Computed values

Task: estimate the r2SCAN+U result for Na3Np4O12 (R-3).
Answer: volume 14.9 Å³/atom

Q: What does r2SCAN meta-GGA give for trigonal BaMgGa2Al2 intermetallic (P-3m1)?
A: The volume is 23.2 Å³/atom.

Q: What does DFT-LDA give for ilmenite cadmium metatitanate (R-3)?
A: The volume is 11.4 Å³/atom.
When it is measured, the volume is 11.85 Å³/atom (diffraction).

Q: What does r2SCAN+U+rVV10 give for orthorhombic NaAg2CuCl5 (sodium silver copper chloride) (Cmc21)?
A: The volume is 23.3 Å³/atom.

Q: What does r2SCAN meta-GGA give for tetragonal EuB2C2 (I4/mcm)?
A: The volume is 11.1 Å³/atom.

Task: estimate the r2SCAN+rVV10 result for monoclinic K3HoAc2Se6 (potassium holmium actinium selenide) (C2/m).
Answer: volume 32.0 Å³/atom

Q: What does MS2 give for tetragonal tungsten tetrachloride oxide (I4)?
A: The volume is 26.6 Å³/atom.
Measurements on it find a volume of 23.94 Å³/atom (diffraction).

Task: estimate the r2SCAN meta-GGA result for monoclinic MnRu3Si4 (manganese ruthenium silicide) (P21).
Answer: volume 12.9 Å³/atom

Task: estimate the r2SCAN+rVV10 result for cubic CuZnCr4Te8 (copper zinc chromium telluride) (F-43m).
Answer: volume 25.4 Å³/atom

Task: estimate the SG4 result for tetragonal Ba2STe (P4/mmm).
Answer: volume 37.1 Å³/atom

Q: What does DFT-LDA give for TiAlB4 (P6/mmm) (1 + 1 superlattice)?
A: The volume is 8.2 Å³/atom.

Task: estimate the r2SCAN meta-GGA result for tetragonal La2SnGe2 (lanthanum tin germanide) (P4/mbm).
Answer: volume 26.6 Å³/atom

Q: What does HSE06+D3 give for orthorhombic Er2SeS2 (Immm)?
A: The volume is 25.4 Å³/atom.

Q: What does r2SCAN meta-GGA give for cubic NiCd intermetallic (Fd-3m)?
A: The volume is 15.2 Å³/atom.
When NiCd (Fd-3m) is measured, the volume is 15.39 Å³/atom (diffraction).

Task: estimate the DFT (PBEsol) result for Ba2CrNbS6 (Fm-3m) (remark: not the ground state).
Answer: volume 21.3 Å³/atom

Q: What does DFT (PBEsol) give for tetragonal YGa2Sb (yttrium gallium antimonide) (P4/mmm)?
A: The volume is 21.2 Å³/atom.